Calculated properties

S on O's site in La2AgP2O (C2/m) (in the growth that favours it most) was studied in r²SCAN with HSE06 band edges, where its energy of defect formation with the Fermi level at the gap centre equals 1.61 eV.

Ti3CS3 (P21/m, #11) was studied in HSE, where its calculated bandgap energy equals 0.00 eV.

Within r²SCAN, the palladium gallium oxide PdGaO2 (R-3m, #166) is found to have an elastic modulus c11 of 290 GPa, an elastic modulus c12 of 114 GPa, an elastic modulus c13 of 98.2 GPa, an elastic modulus c33 of 576 GPa, an elastic modulus c44 of 43.1 GPa and an elastic modulus c14 of 2.6 GPa.

the cesium europium iodide Cs2EuI4 (I4/mmm, #139) was studied in r²SCAN+rVV10 shifted to the HSE06 gap, where its energy at which direct absorption first reaches 1 per micrometre equals 3.02 eV, its calculated excess of the optical onset over the energy gap equals 0.01 eV, its energy at which direct absorption first reaches 10 per micrometre equals 3.88 eV, its direct contribution to the absorption coefficient at 589 nm equals 0.00 per μm and its theoretical maximum power conversion efficiency of a 0.5 μm thick solar cell from direct absorption equals 3.8 %.

The (111) surface of BaCuTaS4 (P21/m) (ending in CuS over S and S, from the bulk band edges) was studied in r²SCAN+rVV10, where its E_vac − E_VBM equals 5.45 eV.

intermetallic Au2Al2Bi (I4/mmm, #139) was studied in r²SCAN, where its unscreened plasma frequency equals 6.87 eV, its Fermi velocity v_F (rms) equals 10.7 ×10⁵ m/s, its electrical resistivity times electron MFP equals 11.7 ×10⁻¹⁶ Ω m², its smallest principal plasma frequency equals 5.63 eV, its ħω_p (max) equals 7.41 eV and its product of bulk resistivity and mean free path (ρ_0λ) along the optimal axis equals 10.2 ×10⁻¹⁶ Ω m².

The (110) facet of potassium copper oxide KCuO (Cmcm, #63) was studied in r²SCAN, where its E_vac − E_VBM equals 1.95 eV.

Within GGA-PBEsol, the titanium silicide Ti2Si (I4/mcm, #140) is found to have an electronic density of states near the Fermi level (within about 0.4 eV) of 0.666 states/eV per atom.

Pb9(ClO4)2F16 (R-3, #148) was studied in r²SCAN+rVV10, where its electron DOS mass m_de equals 5.1 m₀, its effective DOS N_c (T = 300 K) equals 2.9e+20 cm⁻³, its energy separation to the next conduction band equals 0.15 eV, its hole mass equals 24 m₀, its effective hole mass for density of states calculations equals 10 m₀ and its VB effective density of states at 300 K equals 8.3e+20 cm⁻³.

Within r²SCAN, the iron copper antimonide FeCuSb2 (P-3m1, #164) is found to have an elastic modulus c11 of 125 GPa, an elastic modulus c12 of 68.0 GPa, an elastic modulus c13 of 53.1 GPa, an elastic modulus c33 of 146 GPa, an elastic modulus c44 of 37.1 GPa and an elastic modulus c14 of -4.9 GPa.

Measurements on NaAsSe2 (Pc) find a volume of 25.47 Å³/atom (100 K, diffraction). Within r²SCAN+rVV10, gamma-NaAsSe2 is found to have a volume of 25.5 A^3/atom.

the barium nickel antimonide Ba2NiSb2 (C2/m, #12) was studied in r²SCAN+rVV10, where its unscreened plasma frequency equals 1.92 eV, its Fermi velocity v_F (rms) equals 2.73 ×10⁵ m/s, its electrical resistivity times electron MFP equals 41.2 ×10⁻¹⁶ Ω m², its smallest principal plasma frequency equals 0.78 eV, its ħω_p (max) equals 2.94 eV and its product of bulk resistivity and mean free path (ρ_0λ) along the optimal axis equals 21.0 ×10⁻¹⁶ Ω m².